DFT results

r2SCAN+rVV10 run on Ta2O5 (tantalum(V) oxide) (#12) finished: highest phonon frequency = 1033 cm-1, highest longitudinal phonon frequency at gamma = 1016 cm-1, mean phonon frequency = 367 cm-1, Debye temperature of the mean phonon frequency = 704 K, widest phonon gap = 0 cm-1, zero point energy = 68.3 meV/atom
HSE06+D3 run on LiInP2Se6 (#5) finished: energy of formation = -0.53 eV/atom
r2SCAN run on Ca5Sn (Cmmm) finished: energy of formation = -0.30 eV/atom
r2SCAN+rVV10 with HSE06 band edges run on In7AlAs8 (#216), As on the In site, Wyckoff 4a (0, 0, 0), at the chemical potential limit that most favors the defect (remark: further charges may be stable) finished: formation energy with Fermi level at valence band top (charge +1) = 0.65 eV, formation energy with Fermi level at valence band top (charge 0) = 1.26 eV
r2SCAN+rVV10 run on C6H10N2Na2O10S2Zn (#14) finished: field gradient Vzz (S) = -2.79 ×10²¹ V/m², field gradient's asymmetry (S) = 0.11, quadrupole coupling size (S) = 4.68 MHz, highest NQR line (S) = 2.34 MHz
HSE06 run on Ba2AgSi (R3m), (11-20) surface, 6.8 Å film finished: work function = 2.57 eV
r2SCAN run on CaLaPt4In2 (#187) finished: interband ε2 (0.5 eV) = 80, interband ε2 (0.75 eV) = 53, interband ε2 (1 eV) = 38, interband ε2 (1.25 eV) = 27, interband ε2 (1.5 eV) = 18, interband ε2 (2 eV) = 11
r2SCAN+rVV10 run on 2H-MoTe2 (P63/mmc), -1% uniaxial strain along [1-100] finished: lowest optical phonon at the zone centre (negative if imaginary) = 23.64 cm⁻¹, mean lattice thermal conductivity at 300 K = 18.89 W/(m K), lattice thermal conductivity across the c axis at 300 K = 27.11 W/(m K), lattice thermal conductivity along the c axis at 300 K = 2.436 W/(m K), mean lattice thermal conductivity at 300 K with a single isotope of each element = 20.22 W/(m K); vs expt.: unstrained MoTe2 (P63/mmc): thermal conductivity = 19 W/(m K) (single crystal, in the basal plane, 300 K, beam-offset TDTR), thermal conductivity = 2.5 W/(m K) (single crystal, along c, 300 K, TDTR)